Calculated properties

DFT (r2SCAN) gives Ni7Mg4La23 (P63mc) a La 5d projected DOS at the Fermi level (states/eV per La atom) of 1.11, a La 4f projected DOS at the Fermi level (states/eV per La atom) of 0.10 and a Ni 3d projected DOS at the Fermi level (states/eV per Ni atom) of 0.30. hybrid DFT (HSE06) predicts that AlHf5 (P-62m) (in the Ti5Al lattice) has a calculated band gap of 0.00 eV. DFT (r2SCAN) predicts that MoZnO4 (P21/c) has a position of the strongest infrared absorption band of 847 cm^-1, an integrated IR intensity (strongest peak) of 907 km/mol, a total integrated IR intensity of 4270 km/mol and an ω_LO,max of 971 cm^-1. DFT (r2SCAN) gives IrRuFeTa (Pmmm) a bulk elastic modulus of 254 GPa. DFT (r2SCAN) predicts that Y2Hf2Cu2O (I4/mmm) has a bulk elastic modulus of 111 GPa. DFT (r2SCAN) gives Sc4IrBi (P21/m) an electric field gradient (EFG) V_zz at bismuth nuclei of 36.6 ×10²¹ V/m², a η of the EFG at Bi of 0.05, an abs(C_Q) for Bi of 373 MHz and a highest NQR transition frequency for Bi of 62.2 MHz. DFT (PBEsol) gives Mo2NbSiC4 (P3m1) an enthalpy of formation of 0.15 eV atom⁻¹. WC predicts that MgLaPO (R-3m) (remark: doubtful: it includes the strain energy of another functional's geometry) has an enthalpy of formation of -2.13 eV atom⁻¹. r2SCAN+rVV10 gives I4/mcm CuAl2(101) on P21/m MoTe2(001) an interfacial work of separation of 0.63 J m⁻², a d_min (film–substrate) of 2.64 Å and a contact potential difference of -0.04 eV. DFT (r2SCAN) predicts that W2YbKO8 (C2/c) has an effective electron mass along a* of 31 mₑ. DFT (r2SCAN) gives TcK2F6 (P42/mnm) a V/N of 18.6 Å3/atom. When TcK2F6 (P-3m1) is measured, the volume is 14.91 Å³/atom (213 K, diffraction). r2SCANh predicts that Y2ScN3 (Immm) has a calculated band gap of 1.01 eV. DFT (PBEsol) gives Zn2Hg2CdS5 (Cm) a hole eff. mass (directional harmonic avg.) of 0.202 mₑ and a ΔH_mix relative to Hg3Zn2S5 (Cm) and Cd3Zn2S5 (Cm) of 0.908 meV per atom. r2SCAN+U predicts that Ni3OF5 (Amm2) has a Curie–Weiss temperature of 132 K. hybrid DFT (HSE06) gives Zn2MgO3 (P21/c) a calculated band gap of 3.43 eV. Experiment gives Zn2MgO3 (alloy, P63mc) a band gap of 3.99 eV (film, optical transmission). HSE06 + spin-orbit coupling predicts that GaZn2AgTe4 (I-42m) has an undoped electrical conductivity over relaxation time at 900 K of 0.00034 ×10¹⁸ per Ω m s. DFT (r2SCAN) predicts that In2PtBa (Cmcm) has a N(E_F) with SOC of 0.40 per eV per atom. r2SCAN+rVV10 gives 1L-TiNBr/1L-MoSeS a binding energy E_b of 13.37 meV Å⁻², an interlayer spacing of 3.446 Å and a potential step due to the interface dipole of -0.063 eV. r2SCAN+U gives TiNaCs2F6 (C2/m) an electric field gradient (EFG) V_zz at sodium nuclei of -0.27 ×10²¹ V/m², a η of the EFG at Na of 0.83, an abs(C_Q) for Na of 0.672 MHz and a highest NQR transition frequency for Na of 0.373 MHz. r2SCAN+rVV10 predicts that Bi5PtBa2 (I4mm) has a N(E_F) with SOC of 0.46 per eV per atom. DFT (r2SCAN) gives InCu2Mg2 (C2/m) an imaginary dielectric function ε_2 (interband only) at 3 eV of 11 and an imaginary dielectric function ε_2 (interband only) at 5 eV of 3.3. DFT (r2SCAN) predicts that Ra2YO3Cl (P4/nmm) has a mean Bader charge on radium atoms of 1.58 e, a mean Bader charge on yttrium atoms of 2.13 e, a mean Bader charge on oxygen atoms of -1.48 e and a mean Bader charge on chlorine atoms of -0.84 e. r2SCAN+rVV10 gives C7H11NO5 (P-1) a bulk elastic modulus of 19 GPa. PET-MAD-S 1.6 (machine-learned potential) gives Al4BP5 (I-4m2) a bulk elastic modulus of 91 GPa. r2SCAN+U+rVV10 predicts that MnCa2NaCl8 (P2/m) has an abs(C_Q) for Ca of 2.50 MHz, a highest NQR transition frequency for Ca of 0.532 MHz, an electric field gradient (EFG) V_zz at manganese nuclei of -3.05 ×10²¹ V/m², a η of the EFG at Mn of 0.09, an abs(C_Q) for Mn of 24.3 MHz and a highest NQR transition frequency for Mn of 7.28 MHz. BEEF-vdW predicts that Mn2BiO5 (Pbam) has an enthalpy of formation of -1.64 eV atom⁻¹. hybrid DFT (HSE06) gives HfLi2Br6 (P-31m) a calculated smallest valence-to-conduction band separation at the same k-point of 4.44 eV, a calculated electronic band gap E_g with SOC included of 4.13 eV and a calculated minimum direct band gap with spin-orbit coupling of 4.23 eV. DFT (r2SCAN) predicts that SnNiCu2Se4 (C2) has a net spin moment of 0.00 μB per atom. hybrid DFT (HSE06) gives NiBaCsCl6 (I-4m2) a calculated smallest valence-to-conduction band separation at the same k-point of 0.88 eV. r2SCAN+rVV10 gives Al2Ag2TeSe3 (C2) an elastic stiffness C46 of -2.8 GPa. r2SCAN+U+rVV10 predicts that CoPbTlCl5 (C2/c) has an abs(m_spin) on Co (SOC) of 2.59 Bohr magnetons. DFT (r2SCAN) gives VMnAs (P4/nmm) a V 3d projected DOS at the Fermi level (states/eV per V atom) of 0.66, a Mn 3d projected DOS at the Fermi level (states/eV per Mn atom) of 0.37, an As 4s projected DOS at the Fermi level (states/eV per As atom) of 0.003 and an As 4p projected DOS at the Fermi level (states/eV per As atom) of 0.059.